Simulation summary

r2SCAN meta-GGA predicts that the (001) surface of K2GeOS2 [C2/m] has a surface ionization energy of 5.93 eV. HSE06 hybrid DFT predicts that B on C's site next to O on C's site in 4H-SiC [P63mc] (remark: shallow levels aren't counted) has a highest stable q of 1 e and a most negative thermodynamically stable charge state of -1 e. r2SCAN+U shifted to the HSE06 gap predicts that monoclinic K2FeF5·H2O [C2/c] has a n∞ of 1.45, a high-frequency dielectric constant of 2.10, a real refractive index (589 nm) of 1.46, a birefringence in the long-wavelength limit of 0.030, a Δn(589 nm) of 0.031 and an Abbe coefficient of 57. r2SCAN meta-GGA gives double perovskite Ba2MgReO6 (remark: has imaginary modes; may be too low, without LO-TO splitting) a maximum phonon frequency of 789 cm^-1. r2SCAN meta-GGA predicts that Ge_i× in orthorhombic tin germanide (SnGe11) [Pmm2] (periodic cell with 24 atoms) has a density of electronic states g(E) within roughly 0.4 eV on either side of the Fermi level of 0.256 states/eV per atom. r2SCAN meta-GGA gives Ca3Si5 [Fdd2] a formation energy of -0.42 eV/atom. r2SCAN+SOC predicts that n-type carriers in orthorhombic Sr-Rh-Ga compound SrRh2Ga2 [Fddd] (remark: The undoped crystal's own electrons and holes change the coefficient by 10 μV/K or more up to 10¹⁹ per cm³ at 300 K, up to 10²⁰ at 600 K and up to 10²¹ at 900 K, and the second set's often at heavier doping and lower temperature too. Those values hang on the gap, and on giving electrons and holes the same relaxation time. HSE06 gives these bands a gap of 0.05 eV) has a Seebeck coefficient at 900 K and a carrier concentration of 1e+18 cm⁻³ of -31 uV/K, a Seebeck coefficient at 900 K and a carrier concentration of 1e+19 cm⁻³ of -35 uV/K, a Seebeck coefficient at 900 K and a carrier concentration of 1e+20 cm⁻³ of -75 uV/K and a Seebeck coefficient at 900 K and a carrier concentration of 1e+21 cm⁻³ of -142 uV/K. r2SCAN+rVV10 predicts that melt-quenched amorphous Bi9.8Te25.2O65 (remark: a learned potential made the glass) has a mass density (ρ) of 6.324 g cm⁻³, a modulus of elasticity of 40.632 GPa, an average cation CN of 4.493, an avg. bond length of 2.103 Å and a ΔEf of -1.173 eV/atom. r2SCAN meta-GGA predicts that CuAu-ordered InGaP2 [P-4m2] has an in-plane electron effective mass m*ab of 0.11 m_e and an electron mass parallel to the c-axis of 0.14 m_e. When InGaP2 (alloy, F-43m) is measured, the electron mass is 0.092 m_e (film, optically detected cyclotron resonance). r2SCAN meta-GGA gives monoclinic niobium platinum sulfide (Nb2PtS5) [C2/m] an average atomic basin volume of platinum from Bader analysis of 19.1 Å3, an average atomic basin volume of niobium from Bader analysis of 12.4 Å3 and an average atomic basin volume of sulfur from Bader analysis of 21.8 Å3. r2SCAN with HSE06 band edges gives V_Al in monoclinic calcium aluminum nitride (Ca3AlN3) [P21/c] (in the growth regime where the defect forms most readily) (remark: further charges may be stable) a formation energy (EF = Eg/2) of 3.82 eV. r2SCAN+rVV10 gives KO(110)/Ag2O(110) a W_sep of 1.00 J m⁻², a shortest distance across the interface of 2.16 Å and a dipole potential step across the interface of -1.32 eV. r2SCAN meta-GGA predicts that B2CO [Pmn21] has a calculated density of 2.86 g cm⁻³, an energy relative to competing phases of 120 meV/atom and a cohesive energy of the solid of 6.71 eV/atom. r2SCAN meta-GGA predicts that orthorhombic iron tungsten oxide (Fe2W2O9) [Cmmm] has an average volume per atom of 12.5 Å³/atom. r2SCAN meta-GGA gives hexagonal Y-Ag-Sn compound Y5AgSn3 [P63/mcm] a density of states at the Fermi energy of 0.61 per eV per atom. r2SCAN meta-GGA predicts that monoclinic ordered Sn0.125Ge0.125Si0.75 [Pm] has a highest zone-center phonon frequency of the computed cell of 499.4 cm^-1 and a mixing enthalpy with respect to Pmm2 GeSi3 and Pmm2 SnSi3 of 9.356 meV/atom.